Calculated properties

With r²SCAN+rVV10, we obtain for RbFeSe2 (C2/c) a constant-volume heat capacity at 50 K of 46.0 J/(mol K), a constant-volume heat capacity at 100 K of 72.4 J/(mol K), a constant-volume heat capacity at 200 K of 90.0 J/(mol K), a constant-volume heat capacity at 298 K of 95.2 J/(mol K), a constant-volume heat capacity at 600 K of 98.4 J/(mol K) and a constant-volume heat capacity at 1000 K of 99.2 J/(mol K).
With r²SCAN+rVV10, we obtain for In3AsTe3 (Cm) a constant-volume heat capacity at 50 K of 85.4 J/(mol K), a constant-volume heat capacity at 100 K of 135.1 J/(mol K), a constant-volume heat capacity at 200 K of 162.4 J/(mol K), a constant-volume heat capacity at 298 K of 168.7 J/(mol K), a constant-volume heat capacity at 600 K of 172.9 J/(mol K) and a constant-volume heat capacity at 1000 K of 174.3 J/(mol K).
With r²SCAN, we obtain for zircon-type YAsO4 a constant-volume heat capacity at 50 K of 15.0 J/(mol K), a constant-volume heat capacity at 100 K of 47.4 J/(mol K), a constant-volume heat capacity at 200 K of 88.2 J/(mol K), a constant-volume heat capacity at 298 K of 109.8 J/(mol K), a constant-volume heat capacity at 600 K of 135.6 J/(mol K) and a constant-volume heat capacity at 1000 K of 144.0 J/(mol K). Experiment gives YAsO4 (I41/amd) a heat capacity of 120.75 J/(mol K) (single crystal, 298.15 K).
With r²SCAN+rVV10, we obtain for BiSe2 (C2/m) a constant-volume heat capacity at 50 K of 38.1 J/(mol K), a constant-volume heat capacity at 100 K of 59.4 J/(mol K), a constant-volume heat capacity at 200 K of 70.2 J/(mol K), a constant-volume heat capacity at 298 K of 72.6 J/(mol K), a constant-volume heat capacity at 600 K of 74.4 J/(mol K) and a constant-volume heat capacity at 1000 K of 74.7 J/(mol K).
With r²SCAN, we obtain for CdZn2S3 (Cc) a constant-volume heat capacity at 50 K of 41.4 J/(mol K), a constant-volume heat capacity at 100 K of 81.6 J/(mol K), a constant-volume heat capacity at 200 K of 123.0 J/(mol K), a constant-volume heat capacity at 298 K of 136.2 J/(mol K), a constant-volume heat capacity at 600 K of 146.4 J/(mol K) and a constant-volume heat capacity at 1000 K of 148.2 J/(mol K).
With r²SCAN+rVV10, we obtain for GeSiSe3 (P-31m) a constant-volume heat capacity at 50 K of 45.5 J/(mol K), a constant-volume heat capacity at 100 K of 81.0 J/(mol K), a constant-volume heat capacity at 200 K of 106.5 J/(mol K), a constant-volume heat capacity at 298 K of 115.0 J/(mol K), a constant-volume heat capacity at 600 K of 122.0 J/(mol K) and a constant-volume heat capacity at 1000 K of 123.5 J/(mol K).
Calculations on NiSO4 (Pmn21) with r²SCAN+U yield a constant-volume heat capacity at 50 K of 11.4 J/(mol K), a constant-volume heat capacity at 100 K of 39.0 J/(mol K), a constant-volume heat capacity at 200 K of 75.0 J/(mol K), a constant-volume heat capacity at 298 K of 96.6 J/(mol K), a constant-volume heat capacity at 600 K of 128.4 J/(mol K) and a constant-volume heat capacity at 1000 K of 141.0 J/(mol K). In the lab, NiSO4 (Cmcm) shows a heat capacity of 97.62 J/(mol K) (298.15 K, low-temperature calorimetry by Weller).
Calculations on Sr6Mn5O15 (R32) with r²SCAN+U yield a constant-volume heat capacity at 50 K of 96 J/(mol K), a constant-volume heat capacity at 100 K of 234 J/(mol K), a constant-volume heat capacity at 200 K of 416 J/(mol K), a constant-volume heat capacity at 298 K of 512 J/(mol K), a constant-volume heat capacity at 600 K of 608 J/(mol K) and a constant-volume heat capacity at 1000 K of 632 J/(mol K).
With r²SCAN+rVV10, we obtain for rhombohedral SbI3 a constant-volume heat capacity at 50 K of 66.8 J/(mol K), a constant-volume heat capacity at 100 K of 88.4 J/(mol K), a constant-volume heat capacity at 200 K of 96.8 J/(mol K), a constant-volume heat capacity at 298 K of 98.4 J/(mol K), a constant-volume heat capacity at 600 K of 99.6 J/(mol K) and a constant-volume heat capacity at 1000 K of 99.6 J/(mol K). Experimentally, it has a heat capacity of 98.1 J/(mol K) (298.15 K).
Calculations on BaIr2O6 (R3) with r²SCAN yield a constant-volume heat capacity at 50 K of 34.2 J/(mol K), a constant-volume heat capacity at 100 K of 73.8 J/(mol K), a constant-volume heat capacity at 200 K of 135.9 J/(mol K), a constant-volume heat capacity at 298 K of 171.9 J/(mol K), a constant-volume heat capacity at 600 K of 207.9 J/(mol K) and a constant-volume heat capacity at 1000 K of 218.7 J/(mol K).
With r²SCAN, we obtain for Sc2VO4(AsO4) (I-4m2) a constant-volume heat capacity at 50 K of 24 J/(mol K), a constant-volume heat capacity at 100 K of 88 J/(mol K), a constant-volume heat capacity at 200 K of 173 J/(mol K), a constant-volume heat capacity at 298 K of 217 J/(mol K), a constant-volume heat capacity at 600 K of 270 J/(mol K) and a constant-volume heat capacity at 1000 K of 288 J/(mol K).
With r²SCAN, we obtain for KSnPS4 (P21/c) a constant-volume heat capacity at 50 K of 60.2 J/(mol K), a constant-volume heat capacity at 100 K of 102.2 J/(mol K), a constant-volume heat capacity at 200 K of 140.0 J/(mol K), a constant-volume heat capacity at 298 K of 155.4 J/(mol K), a constant-volume heat capacity at 600 K of 168.7 J/(mol K) and a constant-volume heat capacity at 1000 K of 172.2 J/(mol K).
With r²SCAN+U, we obtain for Ga2VMoO6 (C2/c) a constant-volume heat capacity at 50 K of 22 J/(mol K), a constant-volume heat capacity at 100 K of 70 J/(mol K), a constant-volume heat capacity at 200 K of 144 J/(mol K), a constant-volume heat capacity at 298 K of 185 J/(mol K), a constant-volume heat capacity at 600 K of 229 J/(mol K) and a constant-volume heat capacity at 1000 K of 242 J/(mol K).
With r²SCAN+U, we obtain for ZnMnF4 (P21/c) a constant-volume heat capacity at 50 K of 25.2 J/(mol K), a constant-volume heat capacity at 100 K of 67.2 J/(mol K), a constant-volume heat capacity at 200 K of 113.4 J/(mol K), a constant-volume heat capacity at 298 K of 130.8 J/(mol K), a constant-volume heat capacity at 600 K of 144.6 J/(mol K) and a constant-volume heat capacity at 1000 K of 147.6 J/(mol K).
Calculations on OsSbS (P21/c) with r²SCAN yield a constant-volume heat capacity at 50 K of 13.5 J/(mol K), a constant-volume heat capacity at 100 K of 36.9 J/(mol K), a constant-volume heat capacity at 200 K of 59.4 J/(mol K), a constant-volume heat capacity at 298 K of 66.9 J/(mol K), a constant-volume heat capacity at 600 K of 72.6 J/(mol K) and a constant-volume heat capacity at 1000 K of 74.1 J/(mol K).
Calculations on ZnTiTeO6 (P-31c) with r²SCAN yield a constant-volume heat capacity at 50 K of 24.3 J/(mol K), a constant-volume heat capacity at 100 K of 62.1 J/(mol K), a constant-volume heat capacity at 200 K of 126.0 J/(mol K), a constant-volume heat capacity at 298 K of 164.7 J/(mol K), a constant-volume heat capacity at 600 K of 205.2 J/(mol K) and a constant-volume heat capacity at 1000 K of 216.9 J/(mol K).